Simulation summary

Compound	Symmetry	Case	experimental value	Method	Result
Hf4Zr4In3	Immm	-	-	r²SCAN	energy above hull 47 meV/atom; cohesive energy 5.25 eV/atom; states at Fermi level 0.63 per eV per atom; unenhanced Sommerfeld coefficient 16.4 mJ/(mol K²); density 9.60 g/cm³; formation energy with spin-orbit coupling -0.216 eV/atom
Mg2Ir3Sb	P-3m1, #164	-	-	r²SCAN	energy above hull 50 meV/atom; cohesive energy 4.91 eV/atom; states at Fermi level 0.31 per eV per atom; unenhanced Sommerfeld coefficient 4.38 mJ/(mol K²); density 13.45 g/cm³; formation energy with spin-orbit coupling -0.323 eV/atom
EuMgH4	Cmc21	-	-	r²SCAN	isochoric heat capacity (50 K) 18.6 J/(mol K); isochoric heat capacity (100 K) 34.2 J/(mol K); isochoric heat capacity (200 K) 55.2 J/(mol K); isochoric heat capacity (298 K) 75.0 J/(mol K); isochoric heat capacity (600 K) 115.8 J/(mol K); isochoric heat capacity (1000 K) 135.0 J/(mol K)
HfCrP	-	(001)-oriented film, about 8 Å thick, with niobium in place of the outermost hafnium	-	PBEsol+DMFT	electronic heat capacity coefficient γ 10.884 mJ/(mol K²)
CeAu2Cl6	C2/c, #15	-	-	r²SCAN+rVV10	energy above hull 92 meV/atom; cohesive energy 3.55 eV/atom; states at Fermi level 0.47 per eV per atom; unenhanced Sommerfeld coefficient 10.08 mJ/(mol K²); density 5.12 g/cm³; formation energy with spin-orbit coupling -1.335 eV/atom
Pd2Al with Au on 5 of 16 Pd sites	-	-	-	r²SCAN	volume change on forming from the elements -5.53 %; heat of formation -0.7170 eV/atom; energy above competing phases -0.0138 eV/atom
Pt3In2	P63/mmc, #194	-	Sommerfeld coefficient 2 mJ/(mol K²) (from the low-temperature heat capacity, on a polycrystal)	r²SCAN	energy above hull 0.0 meV/atom; cohesive energy 4.95 eV/atom; states at Fermi level 0.14 per eV per atom; unenhanced Sommerfeld coefficient 1.70 mJ/(mol K²); density 14.35 g/cm³; formation energy with spin-orbit coupling -0.543 eV/atom
Sc3Pd12Cu	P4/mmm, #123	-	-	r²SCAN	energy above hull 19 meV/atom; cohesive energy 4.73 eV/atom; states at Fermi level 0.82 per eV per atom; unenhanced Sommerfeld coefficient 31.0 mJ/(mol K²); density 9.99 g/cm³
V2N (divanadium nitride)	Pbcn, #60	-	V2N (P-31m): density 5.99 g/cm³ (specific gravity)	r²SCAN	energy above hull 0.0 meV/atom; cohesive energy 5.80 eV/atom; states at Fermi level 0.61 per eV per atom; unenhanced Sommerfeld coefficient 4.32 mJ/(mol K²); density 6.22 g/cm³
La2AuGa7	P-4m2	-	-	r²SCAN	energy above hull 17 meV/atom; cohesive energy 3.75 eV/atom; states at Fermi level 0.17 per eV per atom; unenhanced Sommerfeld coefficient 4.0 mJ/(mol K²); density 7.86 g/cm³; formation energy with spin-orbit coupling -0.643 eV/atom
In7Ga2	P-31m, #162	-	-	r²SCAN	cohesive energy 2.44 eV/atom; states at Fermi level 0.40 per eV per atom; unenhanced Sommerfeld coefficient 8.37 mJ/(mol K²); density 6.73 g/cm³
MnOsSi4	P4/mmm, #123	-	-	PBEsol+DMFT	electronic heat capacity coefficient γ 6.624 mJ/(mol K²)